Calculated properties

According to r²SCAN+U, perovskite SmCrO3 (at 600 kelvin) has a frequency below which phonons contribute 50% of κL of 64 cm-1 and a frequency below which phonons contribute 90% of κL of 255 cm-1. At the r²SCAN level, Ba2PaPuO6 (P21/c) shows a magnitude of ms(Pu) with SOC of 4.18 μ_B and a total spin moment M_spin with spin–orbit coupling (SOC) of 4.85 μB per formula unit. At the r²SCAN+U level, CaV2O5 (Pmmn) shows a V NQCC (absolute value) of 11.2 MHz and a highest ν_NQR(V) of 2.37 MHz. According to mBEEF, VZrCN (I41md) has a ΔHf of -0.96 eV/atom. At the r²SCAN+rVV10 level, Lu2Ti2O7(110)/tetragonal BaTiO3(110) shows an interfacial work of separation of 1.35 J/m^2, a shortest film–substrate distance of 1.82 Å and a potential step due to the interface dipole of -0.315 eV. Experimentally, Rb2TiSi3O9 (P63/m) has a volume of 13.65 Å³/atom (diffraction). According to r²SCAN, Rb2TiSi3O9 (P63/m) has an atomic volume of 13.8 Å³ per atom. Measurements on unstrained GeTe (R3m) find an optical gap of 0.8 eV (crystalline, approximate absorption edge, probably Burstein-shifted above the true gap). At the HSE06 level, α-GeTe (R3m) (uniaxial [11-20] strain of +3%) shows a theoretical E_gap of 0.58 eV. According to r²SCAN, TiTaRe2 (P4/mmm) has a compression modulus of 271 GPa.